{"formula": "AgMnSeF₂", "sg": "P4/mmm, tetragonal", "xc": "r2SCAN", "ε2 at 0.5 eV excluding the intraband (Drude) term": 5.6, "ε2 at 0.75 eV excluding the intraband (Drude) term": 4.3, "ε2 at 1 eV excluding the intraband (Drude) term": 3.0, "ε2 at 1.25 eV excluding the intraband (Drude) term": 1.3, "ε2 at 1.5 eV excluding the intraband (Drude) term": 0.63, "ε2 at 2 eV excluding the intraband (Drude) term": 0.15}
{"formula": "Pd2ZrO6", "sg": "P-31m", "xc": "r2SCAN", "rms displacement of Pd along c at 298 K [Å]": 0.055, "Pd RMS displacement ⊥ c at 298 K [Å]": 0.048, "rms displacement of Zr along c at 298 K [Å]": 0.055, "Zr RMS displacement ⊥ c at 298 K [Å]": 0.060, "rms displacement of O along c at 298 K [Å]": 0.075, "O RMS displacement ⊥ c at 298 K [Å]": 0.071}
{"formula": "InSnSb", "sg": "P6₃mc, hexagonal", "xc": "PET-OMAD-S (machine-learned potential)", "elastic stiffness coefficient c44 [GPa]": 29.12, "Hill-averaged Poisson ratio": 0.315, "speed of sound (longitudinal, polycrystalline) [km s⁻¹]": 2.881, "aggregate shear-wave velocity VS [km s⁻¹]": 1.497, "Debye temperature ΘD from the average sound velocity [K]": 162.4}
{"formula": "BaPd2Ga2", "sg": "P21/c", "xc": "r2SCAN", "Ba 5d contribution to N(EF) in states per eV per Ba atom": 0.46, "Pd 4d contribution to N(EF) in states per eV per Pd atom": 0.17, "Ga 4s contribution to N(EF) in states per eV per Ga atom": 0.051, "Ga 4p contribution to N(EF) in states per eV per Ga atom": 0.49}
{"formula": "Sr₃Al₂N₄", "sg": "Pnna, orthorhombic", "xc": "r2SCAN", "lattice vibrational free energy at 50 K [meV/atom]": 63, "lattice vibrational free energy at 100 K [meV/atom]": 61, "lattice vibrational free energy at 200 K [meV/atom]": 50, "lattice vibrational free energy at 298 K [meV/atom]": 32, "lattice vibrational free energy at 600 K [meV/atom]": -62, "lattice vibrational free energy at 1000 K [meV/atom]": -241}
{"formula": "BaBiO(BO₃)", "sg": "Pnma, orthorhombic", "case": "(Ba_Bi + Bi_Ba) defect complex, charge: 0", "xc": "r2SCAN", "energy cost of swapping two nearby atoms [eV]": 1.04}
{"formula": "CsCeNb₂O₇", "sg": "P4/mmm, tetragonal", "xc": "HSE06", "calculated smallest valence-to-conduction band separation at the same k-point [eV]": 2.10}
{"formula": "P4̄m2 AlInP₂ (100) [zincblende (110)] grown on P4̄m2 AlInAs₂ (112) [zincblende (110)], lattice match 3", "xc": "r²SCAN+rVV10", "W_sep [J m-2]": 1.90, "minimum distance across the interface [Å]": 2.39, "interface dipole [eV]": 0.17}
{"formula": "Lu₂Si₂O₇", "sg": "P4₁2₁2, tetragonal", "case": "neutral oxygen vacancy (VO) (site 4 of 4), 44-atom host supercell, chemical potentials taken from the elemental phases", "xc": "MACE-MPA-0 (machine-learned potential)", "E_f [eV]": 5.93}
{"formula": "a-In–Ga–Zn–O (14.3 at.% In, 14.3 at.% Ga, 14.3 at.% Zn and 57.1 at.% O)", "case": "S at the O position (S_O), average over sites", "xc": "HSE06", "remark": "this method missed its lab check; a learned potential made the glass; only 2 of 6 sites gave a value", "vertical defect level above Ev, charge state 0 to +1 [eV]": 0.08, "vertical (Franck–Condon) 0 → +1 transition level below the CBM [eV]": 2.70}
{"formula": "U₂Os₂Zn", "sg": "Immm, orthorhombic", "xc": "r2SCAN", "real part ε1 of the complex permittivity for 633 nm light": 6.9, "imaginary part of the relative permittivity at 633 nm": 28}
{"formula": "Ca₄Ti₃O₁₀", "sg": "I4/mmm, tetragonal", "xc": "r2SCAN", "Bader partial charge averaged over Ca sites [e]": 1.62, "Bader partial charge averaged over Ti sites [e]": 2.34, "Bader partial charge averaged over O sites [e]": -1.35}
{"formula": "NbPd2Zn", "sg": "I4/mmm", "xc": "HSE06", "formation energy from the elements [eV atom⁻¹]": -0.41}
{"formula": "BaLaPt4Ge4", "sg": "Pm", "xc": "r2SCAN", "number of electrons in occupied 5p states per Ba atom": 6.0, "DOS-weighted average of E − EF over occupied Ba 5p states [eV]": -13.14, "number of electrons in occupied 5d states per La atom": 2.1, "DOS-weighted average of E − EF over occupied La 5d states [eV]": -2.94, "number of electrons in occupied 4f states per La atom": 0.2, "DOS-weighted average of E − EF over occupied La 4f states [eV]": -2.26}
{"formula": "Ca3Mn2Ir2O12", "sg": "P1", "xc": "HSE06", "calculated Eg (one spin channel) [eV]": 3.04}
{"formula": "La₂Ir₃CuP₄", "sg": "P4̄m2, tetragonal", "xc": "r2SCAN", "mean atomic volume [A^3/atom]": 17.1}
{"formula": "Ta2MoS5Se", "sg": "Cm", "case": "sheet, 2 layers", "xc": "rVV10", "energy of cleavage [J m-2]": 0.50}
{"formula": "Y₇Cu₁₆NiO₃₂", "sg": "P1, triclinic", "xc": "r²SCAN+U", "remark": "the magnetic order is undecided", "largest atomic magnetic moment [μ_B]": 1.67, "μ0M [T]": 0.00}
{"formula": "Sr₃Ca₄Sn₃N₂", "sg": "Cmmm, orthorhombic", "xc": "r2SCAN", "elastic constant C11 [GPa]": 99.5, "elastic constant C12 [GPa]": 22.9, "elastic constant C13 [GPa]": 28.9, "elastic constant C22 [GPa]": 69.8, "elastic constant C23 [GPa]": 23.7, "elastic constant C33 [GPa]": 93.6}
{"formula": "YIr₂Zn", "sg": "R3m, rhombohedral", "xc": "vdW-DF2", "N(E) within ~0.2 eV of EF [states/eV per atom]": 0.621, "mean carrier speed at the Fermi energy [10⁵ m/s]": 3.439}
{"formula": "Mg₁₆RhAl₁₂", "sg": "R3m, rhombohedral", "xc": "r2SCAN", "calculated electronic band gap [eV]": 0.00}
{"formula": "Li₂LaNpF₈", "sg": "I4̄, tetragonal", "xc": "r²SCAN+U", "neptunium site moment [μ_B]": 3.50}
{"formula": "Sr₃GeO₅", "sg": "I4cm, tetragonal", "xc": "r2SCAN", "bulk modulus B0 [GPa]": 82}
{"formula": "TiTeS", "sg": "P2₁/m, monoclinic", "xc": "r²SCAN+rVV10", "lightness in the CIE L*a*b* color space": 66, "CIELAB a*": 6, "CIE b*": 5, "C* value in CIELAB color space": 8}
{"formula": "Rb₈WMo₈Sb₆TeO₄₈ (11̄1)", "sg": "P1, triclinic", "xc": "r2SCAN", "remark": "perhaps lowered by a distortion", "surface energy [J m-2]": 0.67}
{"formula": "CaTi2O4-type MgCr₂O₄", "xc": "LDA", "bulk modulus B0 [GPa]": 220, "expt.": "bulk modulus = 185.4 GPa (with its pressure derivative fixed at 4, by x-ray diffraction under pressure)"}
{"formula": "Pd₂InAl", "sg": "P4/mmm, tetragonal", "case": "hydrogen in an interstitial position (Hᵢ)", "xc": "r2SCAN", "single-atom hydrogen binding energy in the host [eV]": -0.97, "ΔV on adding one H atom [Å3]": 4.9, "change in total magnetization of the cell upon insertion of one H atom [μ_B]": 0.00}
{"formula": "Cr2IrN", "sg": "R3m", "xc": "r2SCAN", "resistivity–mean free path product along the worst axis [×10⁻¹⁶ Ω m²]": 43.8}
{"formula": "CaPS₃", "sg": "R3̄, rhombohedral", "case": "nanosheet, 1L nanosheet", "xc": "HSE06+BSE", "EB of the lowest-lying direct exciton [eV]": 1.274, "photon energy of the first optically allowed exciton resonance [eV]": 3.079}
{"formula": "Ba2Ge2Se5", "sg": "Pnma", "xc": "r²SCAN+rVV10", "EFG Vzz (Ba) [×10²¹ V/m²]": 2.73, "η of the EFG at Ba": 0.71, "magnitude of the Ba quadrupole coupling constant [MHz]": 15.6, "frequency of the uppermost Ba NQR line [MHz]": 8.41}
{"formula": "Hf(O2)(SO4)", "sg": "Pnma", "xc": "HSE06", "calculated electronic band gap [eV]": 4.94}
{"formula": "Fm-3m NiO(100) on F-43m GaSb(110), fit 2", "xc": "r²SCAN+rVV10 with HSE06 band edges", "VBO (NiO relative to GaSb) [eV]": -1.27, "CBO (NiO relative to GaSb) [eV]": 2.74}